At the r2SCAN+U level, the (1 1 1̄) face of monoclinic LiCoF₄ [P2₁/c, No. 14] (outermost layer F, subsurface LiCoF₂) shows a local magnetic moment of the topmost Co atoms of 3.03 Bohr magnetons.

According to DFT-r2SCAN, tetragonal BaSrCu₂O₄ [P4/mmm, No. 123] has a linear pressure coefficient of E_g of 1.4 meV/GPa, a calculated bandgap volume deformation potential α_V of -0.16 eV, a calculated change in the smallest direct energy gap per unit volumetric strain of -0.96 eV, a fractional change in magnetic moment per fractional change in volume of 0.16 and a bulk modulus of elasticity of 115 GPa.

According to DFT-r2SCAN, orthorhombic Y₂FeCoAl₄ [Amm2, No. 38] has an incompressibility of 89 GPa.

According to DFT-r2SCAN, orthorhombic Y₂CoRhZn [Imm2, No. 44] has a N(E_F) of 0.48 per eV per atom.

According to r2SCAN + SOC, cubic Y₃InC [Pm3̄m, No. 221] (remark: The undoped crystal's own electrons and holes change the coefficient by 10 μV/K or more up to 10²⁰ per cm³ at 300 K, up to 10²⁰ at 600 K and up to 10²¹ at 900 K, and the second set's often at heavier doping and lower temperature too. Those values, of which some even have their sign reversed, hang on the overlap, and on giving electrons and holes the same relaxation time. r2SCAN can close a real gap. HSE06 gives these bands no gap) has an intrinsic Seebeck coefficient at room temperature of -41 uV/K, an intrinsic Seebeck coefficient at 600 K of -30 uV/K and an intrinsic Seebeck coefficient at 900 K of -22 uV/K.

According to DFT-r2SCAN, the 193Ir Mössbauer spectrum of monoclinic Sr₃Ir₂Ge₄ [C2/m, No. 12] has an iridium isomer shift referenced to metallic iridium of 0.71 mm/s.

At the r2SCAN+U level, triclinic Cr₂Ti₇O₁₇ [P1̄, No. 2] shows a ΔE_f of -3.10 eV atom⁻¹.

At the r2SCAN+rVV10 with HSE06 band edges level, rhombohedral YOF(0001) with a tetragonal AgGaS₂(110) overlayer shows a band offset VBM(AgGaS₂) − VBM(YOF) of 2.27 eV and a band offset CBM(AgGaS₂) − CBM(YOF) of -2.12 eV.

According to r2SCAN+rVV10, monoclinic KTbSiS₄ [P2₁, No. 4] has a Si–S nearest-neighbor distance of 2.09 Å, a Tb–S nearest-neighbor distance of 2.78 Å and a K–S nearest-neighbor distance of 3.17 Å.

At the DFT-r2SCAN level, hexagonal Zr₆NiBi₂ [P6̄2m, No. 189] shows an incompressibility of 112 GPa.

According to DFT-r2SCAN, cubic VMnFeSi [F4̄3m, No. 216] has an elastic tensor component C11 of 518 GPa, an elastic tensor component C12 of 159 GPa and an elastic tensor component C44 of 170 GPa.

According to r2SCAN shifted to the HSE06 gap, monoclinic InVO4 [C2/m] has a lowest photon energy with direct absorption coefficient α_dir ≥ 1 μm⁻¹ of 4.83 eV, a calculated excess of the optical onset over the energy gap of 0.30 eV, a lowest photon energy with direct absorption coefficient α_dir ≥ 10 μm⁻¹ of 5.04 eV, a coefficient of direct absorption for 589 nm light of 0.00 per μm and a photovoltaic efficiency limit of a 0.5 μm film from direct optical transitions of 0.0 %.

At the DFT-HSE06 level, orthorhombic FrNiFeF₆ [Imma, No. 74] shows a calculated E_gap of 3.40 eV.

According to DFT-r2SCAN, cubic Ba₂GaSbO₆ [Fm3̄m, No. 225] (T = 300 K) has a lattice thermal conductivity of 7.1 W m⁻¹ K⁻¹, an isotopically pure lattice thermal conductivity of 7.1 W m⁻¹ K⁻¹, a lattice thermal conductivity of a polycrystal with 100 nm grains of 5.0 W m⁻¹ K⁻¹, a phonon thermal diffusivity D_ph of 2.7 mm²/s, an isochoric volumetric heat capacity of 2.60 MJ/(m³ K) and a heat-capacity-weighted anharmonic phonon linewidth as a percentage of frequency of 2.2.

At the PET-OMat-S+D3(BJ) (machine-learned potential) level, monoclinic Cs₄Pt₂S₂TeSe [Cm, No. 8] shows an incompressibility of 30 GPa.

According to r2SCAN+rVV10, AgTiPS5 [P-1] has a hole effective mass at 8° from [11̄0] of 2.7 m₀, a hole effective mass at 10° from [110] of 5.0 m₀ and a hole effective mass perpendicular to the ab plane of 23 m₀.

At the DFT-r2SCAN level, rhombohedral Dy(HCO₂)₃ [R3m, No. 160] shows a mean Dy Bader volume of 13.3 Å3, a mean H Bader volume of 4.2 Å3, a mean C Bader volume of 5.6 Å3 and a mean O Bader volume of 13.2 Å3.

At the r2SCAN + SOC level, rhombohedral BiAsTeSe₂ [R3m, No. 160] (remark: The undoped crystal's own electrons and holes change the coefficient by 10 μV/K or more up to 10¹⁸ per cm³ at 300 K, up to 10¹⁹ at 600 K and up to 10²⁰ at 900 K, and the second set's often at heavier doping and lower temperature too. Those values, of which some even have their sign reversed, hang on the gap, and on giving electrons and holes the same relaxation time. r2SCAN usually makes a gap too narrow. HSE06 gives these bands a gap of 0.24 eV) shows an intrinsic Seebeck coefficient at room temperature of -114 uV/K, an intrinsic Seebeck coefficient at 600 K of -52 uV/K and an intrinsic Seebeck coefficient at 900 K of -35 uV/K.

At the DFT-r2SCAN level, tetragonal TiAg₂ [P4/nmm, No. 129] shows an elongation ratio of the Wulff shape of 1, an ECS flatness of 1.55, a largest {hkl} Wulff area fraction of 32.5 %, an area-weighted mean surface energy from the Wulff construction of 1.27 J m-2, a formation energy ΔE_f for a 5 nm crystallite of 0.153 eV atom⁻¹ and an equilibrium morphology sphericity of 0.92.

At the DFT-r2SCAN level, W2MoAl [Ama2] shows a W–Mo nearest-neighbor distance of 2.47 Å, a W–W nearest-neighbor distance of 2.49 Å and a Mo–Al nearest-neighbor distance of 2.76 Å.

According to DFT-r2SCAN, tetragonal Nb₂CrFe [P4/mmm, No. 123] has a C_abs/V of a small sphere in water (400–700 nm) of 9.4 μm²/μm³ and a C_abs/V of a small sphere in water (700–1350 nm) of 4.4 μm²/μm³.

At the DFT-r2SCAN level, rhombohedral Hf₃O [R3̄c, No. 167] shows a C_abs/V of a small sphere in water (400–700 nm) of 14 μm²/μm³ and a C_abs/V of a small sphere in water (700–1350 nm) of 4.4 μm²/μm³.

According to r2SCAN+rVV10 with HSE06 band edges, Pna21 ZnGeN2(010) on Pna21 CdP2(110), fit 3 has a band offset VBM(ZnGeN₂) − VBM(CdP₂) of -0.757 eV and a band offset CBM(ZnGeN₂) − CBM(CdP₂) of 0.390 eV.

At the optB88-vdW level, WMo3S6Se2 [Imm2] shows an electron effective mass of 0.64 m₀.

At the r2SCAN + SOC level, holes in orthorhombic SrO₂ [Pnma, No. 62] shows a S at carrier concentration 1e+18 cm⁻³ and T = 900 K of 849 uV/K, a S at carrier concentration 1e+19 cm⁻³ and T = 900 K of 651 uV/K, a S at carrier concentration 1e+20 cm⁻³ and T = 900 K of 453 uV/K and a S at carrier concentration 1e+21 cm⁻³ and T = 900 K of 258 uV/K.

At the DFT-r2SCAN level, tetragonal SrPd₄BiAs₂ [P4/mmm, No. 123] shows a total DOS at the Fermi energy calculated with SOC of 0.44 per eV per atom.

According to DFT-PBEsol, rhombohedral Ge₅S₃Se₂ [R3̄m, No. 166] has a lowest ω_opt(Γ) (< 0 if imaginary) of -88.83 cm-1.

At the r2SCAN+rVV10 with HSE06 band edges level, α-B₆O(011̄2) with a cubic Ar(100) overlayer shows a band offset VBM(Ar) − VBM(B₆O) of -4.64 eV and a band offset CBM(Ar) − CBM(B₆O) of 2.97 eV.

At the DFT-r2SCAN level, layered perovskite KLaTiO₄ shows a calculated smallest direct gap of 3.01 eV. As measured, it has a band gap of 4.09 eV (powder).

According to DFT-r2SCAN, Sc4CTe2Se [P2/m] has a total DOS at the Fermi energy calculated with SOC of 0.39 per eV per atom.

At the DFT-r2SCAN level, trigonal BaMgAg₂Zn₂ [P3̄m1, No. 164] shows a per-atom electron population of the occupied Ba(5p) states of 6.0, an occupied Ba 5p band centre relative to E_F of -14.05 eV, a per-atom electron population of the occupied Ag(4d) states of 9.9, an occupied Ag 4d band centre relative to E_F of -5.19 eV, a per-atom electron population of the occupied Zn(3d) states of 10 and an occupied Zn 3d band centre relative to E_F of -7.47 eV.

According to DFT-r2SCAN, hexagonal CaMgGa [P6̄2m, No. 189] has a partial DOS of Ca 3d states at E_F per eV and Ca atom of 0.50, a partial DOS of Ga 4s states at E_F per eV and Ga atom of 0.017 and a partial DOS of Ga 4p states at E_F per eV and Ga atom of 1.16.